Computed values

Y₂ZnHg [Fm-3m, #225] by DFT-PBEsol → directionally averaged linear coefficient of thermal expansion (CTE) at 300 K 12.12 ppm/K, Grüneisen parameter at 300 K 1.453, C_p at 300 K 102.00 J/(mol K), S(298.15 K) 187.08 J/(mol K)
ThRhP [I4₁md, #109] by PBEsol, harmonic, at constant volume → constant-volume heat capacity at 298 K (PBEsol, harmonic approximation) 69.9 J/(mol K)
Li₂OsSi [P4/nmm, #129] by PBEsol, harmonic, at constant volume → constant-volume heat capacity at 298 K (PBEsol, harmonic approximation) 82.8 J/(mol K)
MgO [Fm-3m] by PET-OMAD-S (machine-learned potential) → directionally averaged linear coefficient of thermal expansion (CTE) at 300 K 10.94 ppm/K, Grüneisen parameter at 300 K 1.603, C_p at 300 K 37.92 J/(mol K), S(298.15 K) 27.68 J/(mol K) [measured: linear thermal expansion coefficient 11.2 10⁻⁶/K (powder, 300 K, X-ray diffraction), Grüneisen parameter 1.515 (rock salt, 293 K), heat capacity 8.94 cal/(mol K) (periclase, 298 K), standard entropy 6.4 cal/(mol K) (298 K, low-temperature heat capacity)]
Li₂PbF₆ (lithium hexafluoroplumbate(IV)) [P-31m, #162], element: Pb by r2SCAN, harmonic, at constant volume → constant-volume heat capacity at 298 K (r2SCAN, harmonic approximation) 188.1 J/(mol K)
SrAgAs [P6₃/mmc, #194], element: Sr by a learned potential, harmonic, on a structure that the potential relaxed and DFT didn't → upper edge divided by lower edge of the lowest-frequency gap in the phonon spectrum computed with a machine-learning force field (1 without a gap) 1.09, ZPE (MLIP) 21.7 meV/atom, S_vib (298 K, MLIP) 126.0 J/(mol K), strontium phonon band centre from a machine-learned interatomic potential 109 cm-1, rms displacement of Sr along one axis at 298 K from a machine-learned potential 0.100 angstrom
LiYbSb [Pnma, #62] by r2SCAN, harmonic, at constant volume → constant-volume heat capacity at 298 K (r2SCAN, harmonic approximation) 69.3 J/(mol K)
CaCu₃Zn₂ [P6/mmm, #191] by r2SCAN, harmonic → r2SCAN ratio of the top to the bottom of the first phonon gap (1 if gapless) 1, E_ZPE (r2SCAN) 27.9 meV/atom, S_vib(298 K, r2SCAN) 212.4 J/(mol K)
Al4NbCN4 [P3m1] by PBEsol, quasi-harmonic to first order, at constant pressure, with the electrons' part, if any → PBEsol specific heat at constant pressure at 300 K 163 J/(mol K)
K₄OBr₂ [I4/mmm, #139] by PET-MAD, quasi-harmonic to first order, at constant pressure, on a structure that the potential relaxed and DFT didn't → heat capacity at constant pressure at 300 K by a learned potential 174.3 J/(mol K)
L10 TiGa by r2SCAN, harmonic → r2SCAN ratio of the top to the bottom of the first phonon gap (1 if gapless) 1, E_ZPE (r2SCAN) 36.3 meV/atom, S_vib(298 K, r2SCAN) 58.0 J/(mol K)
LiIrSb [P4/nmm, #129], element: Sb by PBEsol, harmonic, at constant volume → constant-volume heat capacity at 298 K (PBEsol, harmonic approximation) 68.1 J/(mol K)
PbLaO₂Cl [Cmcm, #63], temperature: 300 by self-consistent phonons (a learned potential corrected by PBEsol, on DFT's structure as the potential relaxed it when warm) → SCPH phonon entropy at 300 K using a machine-learned potential corrected to PBEsol 162.5 J/(mol K), dynamical stabilization temperature (SCPH, PBEsol-corrected potential) 0.0 K
CsAlCl4 [Pnma], temperature: 300 by PET-MAD, anharmonic (SCPH), at 300 K (on a structure that the potential relaxed and DFT didn't) → SCPH atomic volume at 300 K using a machine learning interatomic potential 34.32 A^3/atom, lattice vibrational entropy at T = 300 K (SCPH, ML force field) 251.4 J/(mol K) [measured: volume 32.35 Å³/atom (diffraction)]
TaP [I41md] by DFT-PBEsol → lowest zone-center optical phonon frequency (negative if imaginary) 143.6 cm-1, directionally averaged linear coefficient of thermal expansion (CTE) at 300 K 5.037 ppm/K, Grüneisen parameter at 300 K 1.423, C_p at 300 K 43.30 J/(mol K), S(298.15 K) 48.06 J/(mol K)
ZrGe (zirconium monogermanide) [Cmcm, #63], element: Ge by PBEsol, harmonic → ratio of upper to lower edge frequency of the lowest phonon band gap (PBEsol, 1 if no gap) 1, harmonic ZPVE at the GGA-PBEsol level 33.5 meV/atom, phonon entropy at 298 K calculated with the PBEsol functional 61.2 J/(mol K), average Ge vibrational frequency (PBEsol) 186 cm-1, mean force constant of Ge (PBEsol) 161 N/m, single-axis r.m.s. vibration amplitude of germanium at 0 K calculated with the PBEsol functional 0.0377 angstrom
AcPaO₄ [Fd-3m, #227] by PET-MAD corrected by r2SCAN, by thermodynamic integration → melting point 2142 K, latent heat of melting from a potential corrected by density functional theory 99.6 kJ/mol, relative volume change upon melting from a DFT-corrected interatomic potential 9.0 %
Pb₃Ta₄O₁₃ [R3m, #160], element: Pb by PBEsol, harmonic, at constant volume → constant-volume heat capacity at 298 K (PBEsol, harmonic approximation) 398 J/(mol K)
zinc-blende BP [F-43m] by DFT-PBE → directionally averaged linear coefficient of thermal expansion (CTE) at 300 K 3.107 ppm/K, Grüneisen parameter at 300 K 0.722, C_p at 300 K 29.68 J/(mol K), S(298.15 K) 20.02 J/(mol K) [measured: linear thermal expansion coefficient 3.65 10⁻⁶/K (zincblende), heat capacity 30.25 J/(mol K) (zincblende, 298.15 K), standard entropy 26.8 J/(mol K) (zincblende, 298.15 K)]
RuOsSi₂ [P4/mmm, #123] by PET-OMAD-S (machine-learned potential) → directionally averaged linear coefficient of thermal expansion (CTE) at 300 K 8.993 ppm/K, Grüneisen parameter at 300 K 2.428, C_p at 300 K 90.68 J/(mol K), S(298.15 K) 104.04 J/(mol K)
YScB4 [Pmmm] by DFT-PBEsol → directionally averaged linear coefficient of thermal expansion (CTE) at 300 K 5.938 ppm/K, Grüneisen parameter at 300 K 1.244, C_p at 300 K 104.22 J/(mol K), S(298.15 K) 79.92 J/(mol K)
rock salt hafnium(IV) carbide (HfC) [Fm-3m, #225] by DFT-PBEsol → directionally averaged linear coefficient of thermal expansion (CTE) at 300 K 5.320 ppm/K, Grüneisen parameter at 300 K 1.596, C_p at 300 K 37.88 J/(mol K), S(298.15 K) 38.78 J/(mol K) [measured: linear thermal expansion coefficient 6.6 10⁻⁶/K (B1 (NaCl), MC_x), heat capacity 37.4 J/(mol K) (B1), standard entropy 9.85 cal/(mol K) (298 K)]
TbNi₂As₂ [P4/nmm, #129] by a learned potential, quasi-harmonic to first order, at constant pressure, on a structure that the potential relaxed and DFT didn't → heat capacity at constant pressure at 300 K by a learned potential 120.5 J/(mol K)
perovskite-type LaRh₃B by PET-OMAD-S (machine-learned potential) → lowest zone-center optical phonon frequency (negative if imaginary) 111.4 cm-1, directionally averaged linear coefficient of thermal expansion (CTE) at 300 K 8.350 ppm/K, Grüneisen parameter at 300 K 1.668, C_p at 300 K 113.25 J/(mol K), S(298.15 K) 165.95 J/(mol K)